Computed values

* orthorhombic AuSrP in No. 36: PBEsol shear modulus (Hill average) 22.94 GPa, Young's modulus (Hill average) 59.09 GPa, Poisson's ratio (Hill average) 0.288, longitudinal speed of sound in a polycrystal 3.244 km/s, transverse speed of sound in a polycrystal 1.770 km/s, elastic Debye temperature 204.2 K
* amorphous (SiO₂)₀.₉₁(BaO)₀.₀₉: r2SCAN (remark: a learned potential made the glass) static dielectric constant 4.894
* tetragonal Ir₂MgSc in No. 123: r2SCAN colour CIELAB (L*) 79, colour CIELAB (a*) -2, colour CIELAB (b*) 5, colour CIELAB (C*) 5
* tetragonal Au₂Sc in No. 139, Au–Sc antisite pair, charge: 0: r2SCAN energy to exchange two nearby atoms 3.21 eV
* monoclinic AgScC₂O₆ in No. 15: HSE06 electronic permittivity 3.26, refractive index 1.81, birefringence 0.111, reflectance below the gap 0.083, electronic polarisability 11.3 Å³ per formula unit
* tetragonal GaLiPo₂ in No. 122: r2SCAN bulk modulus 26 GPa
* rhombohedral CaRb₄Cl₆ in No. 167: r2SCAN+rVV10 shifted to the HSE06 gap onset of direct absorption at 1 per μm 6.48 eV, calculated onset above band gap 0.03 eV, onset of direct absorption at 10 per μm 7.32 eV, direct absorption at 589 nm 0.00 per μm, efficiency of an ideal solar cell 0.5 μm thick by direct absorption 0.0 %
* monoclinic CrBi₂Se₄Cl in No. 12: r2SCAN+rVV10 field gradient Vzz (Bi) -21.7 ×10²¹ V/m², field gradient's asymmetry (Bi) 0.87, quadrupole coupling size (Bi) 222 MHz, highest NQR line (Bi) 34.6 MHz, field gradient Vzz (Cr) -1.60 ×10²¹ V/m², field gradient's asymmetry (Cr) 0.69
* tetragonal HfSr₂S₄ in No. 139: PBEsol lowest optical phonon at the zone centre (negative if imaginary) -67.08 cm⁻¹, onset of strong absorption (10 per μm) 2.051 eV, reflectance at 589 nm 29.28 %, refractive index at 589 nm 3.276, extinction coefficient at 589 nm 0.495, refractive index at 193 nm 2.148
* Ti(101̄0) [P6₃/mmc]/Cu₂CdGeS₄(010) [Pmn2₁]: r2SCAN+rVV10 (remark: this method failed a lab check: work of separation) work of separation 3.06 J/m²
* tetragonal Pt₂MgY in No. 123: r2SCAN absorption of a small sphere in water (400 to 700 nm) 27 μm²/μm³, absorption of a small sphere in water (700 to 1350 nm) 4.4 μm²/μm³
* cubic ScTl₂NaF₆ in No. 225: AFQMC on cohesion (with the RPA's size correction) cohesive energy by AFQMC 4.593 eV per atom, share of the cohesive energy that comes from correlation 29 %
* monoclinic Rh₃Ca₄ in No. 15: r2SCAN elastic constant (C44) 24.1 GPa, elastic constant (C55) 27.9 GPa, elastic constant (C66) 19.9 GPa, elastic constant (C15) 0.9 GPa, elastic constant (C25) -6.6 GPa, elastic constant (C35) 8.0 GPa
* tetragonal bismuth niobate in No. 141: LAK volume 16.2 Å³/atom; vs experimental value: BiNbO4 (P-1): volume 13.55 Å³/atom (diffraction)
* monoclinic NbNa₃F₈ in No. 15: r2SCAN mean electron effective mass 18.00 m_e
* Ta2FePtSn2 in I-42d, Ga on Sn's site, in the growth that favours it most: r2SCAN with HSE06 band edges formation energy with Fermi level at valence band top (charge 0) 1.25 eV, formation energy with Fermi level at valence band top (charge -1) 1.26 eV